Calculated properties

Compound; Symmetry; lab value; Method; Volume [Å³/atom]
OsTe2; Pa-3; volume 21.81 Å³/atom (diffraction); optB86b-vdW; 22
Li2LaAlO4; I-42m, no. 121; -; DFT-r2SCAN; 11